Y3AgAl3Ge2 (P31m)
functional: r2SCAN meta-GGA
lattice constant a: 7.033 Å
lattice constant c: 4.278 Å

Ti₈C₅ (#166), point defect Ir_Ti (3-fold site), 1 in every 16 substituted
functional: r2SCAN meta-GGA
lattice constant a: 6.093 Å
lattice constant c: 14.75 Å
mean distance from the doped site to its 3 nearest neighbours: 2.136 Å
change in volume per atom: -1.617 %

3R-TaS₂ (#160), -1% equibiaxial strain in (0001)
functional: r²SCAN+D3(BJ)
lattice constant a: 3.288 Å
lattice constant c: 18.35 Å
density: 7.107 g/cm³
mean distance to the nearest neighbour: 2.458 Å
shortest distance from S to its first shell of neighbours: 2.457 Å
longest distance from S to its first shell of neighbours: 2.460 Å
measured: unstrained TaS2 (3R, R3m): a = 3.32, c = 17.9 Å; unstrained TaS2 (hexagonal, P63/mmc): density = 6.86 g/cm³

iridarsenite (IrAs₂)
functional: B3LYP
lattice constant a: 6.167 Å
lattice constant b: 6.168 Å
lattice constant c: 6.258 Å
cell angle β: 112.69 degrees
measured: a = 6.055, b = 6.072, c = 6.159 Å (powder, on the paper's own axes)